DFT results

NiPtBi4 (P2/m, No. 10) / r2SCAN+rVV10 / energy above the hull (EAH): 47 meV/atom / atomisation energy per atom: 3.63 eV per atom / total DOS at the Fermi energy: 0.48 per eV per atom / unenhanced Sommerfeld coefficient γ: 6.84 mJ/(mol K²) / theoretical density: 11.77 g/cc / formation energy with SOC: -0.045 eV per atom
Ni3GaP3 (Imm2, No. 44) / a learned potential, harmonic, at constant volume, without any electrons' part, on a structure that the potential relaxed and DFT didn't / harmonic heat capacity at 298 K by a learned potential: 152.6 J/(mol K)
Sr3Cu2TaO9 (P-3m1, No. 164) / r2SCAN / energy above the hull (EAH): 73 meV/atom / atomisation energy per atom: 5.37 eV per atom / total DOS at the Fermi energy: 0.36 per eV per atom / unenhanced Sommerfeld coefficient γ: 12.9 mJ/(mol K²) / theoretical density: 6.70 g/cc / formation energy with SOC: -2.256 eV per atom
Mg4RhPdGe2 (P-6m2) / PBEsol+DMFT / Sommerfeld constant: 3.416 mJ/(mol K²)
ZrV2C2 (Immm), on the lattice of ZrTa2C2 / PBEsol+DMFT / Sommerfeld constant: 6.675 mJ/(mol K²)
Pd15CuIn4 (P4/mmm) / r2SCAN / energy above the hull (EAH): 33 meV/atom / atomisation energy per atom: 4.14 eV per atom / total DOS at the Fermi energy: 0.67 per eV per atom / unenhanced Sommerfeld coefficient γ: 31.8 mJ/(mol K²) / theoretical density: 11.27 g/cc
Ta2CoP (Amm2, No. 38) / PBEsol+DMFT / Sommerfeld constant: 11.012 mJ/(mol K²)
AlNbO4 (P2/c) / r2SCAN / frequency of the lowest Γ-point optical mode (negative values denote imaginary frequencies): 156.7 cm⁻¹ / orientation-averaged linear thermal expansion coefficient αL(300 K): 4.357 ppm/°C / Grüneisen parameter at 300 K: 0.967 / Cp (300 K): 104.70 J/(mol K) / entropy S at T = 298.15 K: 83.10 J/(mol K); vs measured: AlNbO4 (C2/m): heat capacity = 98.88 J/(mol K) (polycrystal, 273 K, DSC)
Na3TlF7 (Cm, No. 8) / r2SCAN / energy above the hull (EAH): 47 meV/atom / atomisation energy per atom: 3.38 eV per atom / total DOS at the Fermi energy: 0.07 per eV per atom / unenhanced Sommerfeld coefficient γ: 1.8 mJ/(mol K²) / theoretical density: 4.53 g/cc / formation energy with SOC: -2.324 eV per atom
SrPd2Al2 (I4/mmm, No. 139) / r2SCAN / energy above the hull (EAH): 32 meV/atom / atomisation energy per atom: 4.19 eV per atom / total DOS at the Fermi energy: 0.44 per eV per atom / unenhanced Sommerfeld coefficient γ: 5.25 mJ/(mol K²) / theoretical density: 5.83 g/cc
Ba3P3N7 (P2/c, No. 13) / r2SCAN / lattice vibrational entropy at 50 K: 23 J/(mol K) / lattice vibrational entropy at 100 K: 72 J/(mol K) / lattice vibrational entropy at 200 K: 161 J/(mol K) / lattice vibrational entropy at 298 K: 238 J/(mol K) / lattice vibrational entropy at 600 K: 415 J/(mol K) / lattice vibrational entropy at 1000 K: 566 J/(mol K)
Ag3Au7Zn2 (P2/m, No. 10) / r2SCAN / energy above the hull (EAH): 71 meV/atom / atomisation energy per atom: 3.02 eV per atom / total DOS at the Fermi energy: 0.27 per eV per atom / unenhanced Sommerfeld coefficient γ: 7.7 mJ/(mol K²) / theoretical density: 14.38 g/cc / formation energy with SOC: -0.058 eV per atom
Sc3Ni2Al (P4/mmm, No. 123) / PBEsol+DMFT / Sommerfeld constant: 10.620 mJ/(mol K²)
cherepanovite (rhodium monoarsenide) (RhAs) / PBEsol+DMFT / Sommerfeld constant: 2.136 mJ/(mol K²)
Sc2V4Ga3N3 (C2/c, No. 15) / r2SCAN / energy above the hull (EAH): 25 meV/atom / atomisation energy per atom: 5.24 eV per atom / total DOS at the Fermi energy: 0.44 per eV per atom / unenhanced Sommerfeld coefficient γ: 12.4 mJ/(mol K²) / theoretical density: 5.93 g/cc
PdCu3Al2 (C2/m) / r2SCAN / energy above the hull (EAH): 108 meV/atom / atomisation energy per atom: 4.16 eV per atom / total DOS at the Fermi energy: 0.30 per eV per atom / unenhanced Sommerfeld coefficient γ: 4.26 mJ/(mol K²) / theoretical density: 7.47 g/cc
WMo2Pt (P4/mmm, No. 123) / PBEsol / frequency of the lowest Γ-point optical mode (negative values denote imaginary frequencies): 126.7 cm⁻¹ / orientation-averaged linear thermal expansion coefficient αL(300 K): 6.940 ppm/°C / Grüneisen parameter at 300 K: 2.355 / Cp (300 K): 98.80 J/(mol K) / entropy S at T = 298.15 K: 142.56 J/(mol K)
molybdenum mononitride (MoN) (P6_3/mmc, No. 194) / PBEsol+DMFT / Sommerfeld constant: 1.934 mJ/(mol K²)
Ag6Si (P4/mmm, No. 123) / r2SCAN / energy above the hull (EAH): 120 meV/atom / atomisation energy per atom: 3.01 eV per atom / total DOS at the Fermi energy: 0.29 per eV per atom / unenhanced Sommerfeld coefficient γ: 4.69 mJ/(mol K²) / theoretical density: 9.04 g/cc
PrRhZn (Pnma, No. 62) / r2SCAN / energy above the hull (EAH): 0.0 meV/atom / total DOS at the Fermi energy: 0.47 per eV per atom / unenhanced Sommerfeld coefficient γ: 3.36 mJ/(mol K²) / theoretical density: 8.46 g/cc
V2RuB2 (Cmmm, No. 65) / r2SCAN / energy above the hull (EAH): 12 meV/atom / atomisation energy per atom: 6.33 eV per atom / total DOS at the Fermi energy: 0.61 per eV per atom / unenhanced Sommerfeld coefficient γ: 7.20 mJ/(mol K²) / theoretical density: 7.52 g/cc
Ca2CuRh3O8 (Cm, No. 8) / r2SCAN / constant-volume heat capacity (Cv, 50 K): 34 J/(mol K) / constant-volume heat capacity (Cv, 100 K): 97 J/(mol K) / constant-volume heat capacity (Cv, 200 K): 207 J/(mol K) / constant-volume heat capacity (Cv, 298 K): 267 J/(mol K) / constant-volume heat capacity (Cv, 600 K): 325 J/(mol K) / constant-volume heat capacity (Cv, 1000 K): 340 J/(mol K)
Mo3Te4 (R-3) / r2SCAN / energy above the hull (EAH): 0.0 meV/atom / atomisation energy per atom: 4.01 eV per atom / total DOS at the Fermi energy: 0.31 per eV per atom / unenhanced Sommerfeld coefficient γ: 5.18 mJ/(mol K²) / theoretical density: 7.17 g/cc / formation energy with SOC: -0.302 eV per atom
Co3GeTe2 (P6_3/mmc, No. 194) / PBEsol+DMFT / Sommerfeld constant: 22.110 mJ/(mol K²)
Nb5Ru6Al (Immm) / r2SCAN / energy above the hull (EAH): 65 meV/atom / atomisation energy per atom: 6.52 eV per atom / total DOS at the Fermi energy: 0.76 per eV per atom / unenhanced Sommerfeld coefficient γ: 21.4 mJ/(mol K²) / theoretical density: 9.89 g/cc
Sc2CSe (P6_3/mmc, No. 194) / r2SCAN / energy above the hull (EAH): 0.0 meV/atom / atomisation energy per atom: 5.94 eV per atom / total DOS at the Fermi energy: 0.05 per eV per atom / unenhanced Sommerfeld coefficient γ: 0.48 mJ/(mol K²) / theoretical density: 4.59 g/cc
Hf2Zn2C (R-3m, No. 166) / r2SCAN / energy above the hull (EAH): 172 meV/atom / atomisation energy per atom: 5.09 eV per atom / total DOS at the Fermi energy: 0.29 per eV per atom / unenhanced Sommerfeld coefficient γ: 3.35 mJ/(mol K²) / theoretical density: 10.3 g/cc / formation energy with SOC: -0.436 eV per atom
In8GaSn6 (R-3, No. 148) / r2SCAN / energy above the hull (EAH): 111 meV/atom / atomisation energy per atom: 2.66 eV per atom / total DOS at the Fermi energy: 0.40 per eV per atom / unenhanced Sommerfeld coefficient γ: 14.0 mJ/(mol K²) / theoretical density: 6.83 g/cc / formation energy with SOC: 0.113 eV per atom
Ca2Rh2Sn (Immm, No. 71) / r2SCAN / energy above the hull (EAH): 37 meV/atom / atomisation energy per atom: 4.29 eV per atom / total DOS at the Fermi energy: 0.64 per eV per atom / unenhanced Sommerfeld coefficient γ: 7.50 mJ/(mol K²) / theoretical density: 6.11 g/cc / formation energy with SOC: -0.627 eV per atom
Y3Ni3Ga8 (Immm), double counting: fixed, bands: r2scan, kelvin: 600 / r2SCAN+DMFT at 600 K with a fixed double counting / relative DMFT spectral weight of the magnetic ions at the poorer gap edge (taken as 0 for no gap or a gap set by a wide band): 0.00 % / electronic heat capacity coefficient by DMFT: 14.6 mJ/(mol K²)
MnC4H4O4·4H2O (P-1, No. 2) / r2SCAN+U+rVV10 / lattice vibrational entropy at 50 K: 28 J/(mol K) / lattice vibrational entropy at 100 K: 90 J/(mol K) / lattice vibrational entropy at 200 K: 205 J/(mol K) / lattice vibrational entropy at 298 K: 302 J/(mol K) / lattice vibrational entropy at 600 K: 542 J/(mol K) / lattice vibrational entropy at 1000 K: 770 J/(mol K)
AuSbF6 (P-1, No. 2) / a learned potential, harmonic, on a structure that the potential relaxed and DFT didn't / MLIP ratio of the top to the bottom of the first phonon gap (1 if gapless): 1.05 / MLIP zero-point energy E_ZPE: 53.1 meV/atom / vibrational entropy at 298 K from a machine-learning potential: 244.8 J/(mol K)